Simulation summary

Task: estimate the r2SCAN result for ilmenite NiTiO3 [R-3].
Answer: V/N 10.0 Å³ per atom
As measured, NiTiO3 (R-3) has a volume of 10.08 Å³/atom (diffraction).